Simulation summary

We ran DFT-r2SCAN on Pt4RbP (space group #2) and found that its net spin moment is 0.0 μB per atom.
We ran DFT-PBEsol on marcasite-type ruthenium diarsenide (space group #58) (-1% biaxial strain in the (001) plane) and found that its lowest optical phonon frequency at Γ (imaginary shown as negative) is 130.0 cm⁻¹, its mean κ_lat (T = 300 K) is 41.55 W/(m·K) and its κl,avg (300 K, no isotope scattering) is 44.34 W/(m·K). Experiment gives unstrained RuAs2 (Pnnm) a thermal conductivity of 16 W/(m K) (polycrystal, 295 K, laser flash).